First ionisation energy
- scandium: 6.56 eV
- titanium: 6.83 eV
- vanadium: 6.75 eV
- chromium: 6.77 eV
- manganese: 7.43 eV
- iron: 7.90 eV
- cobalt: 7.88 eV
- nickel: 7.64 eV
- copper: 7.73 eV
- zinc: 9.39 eV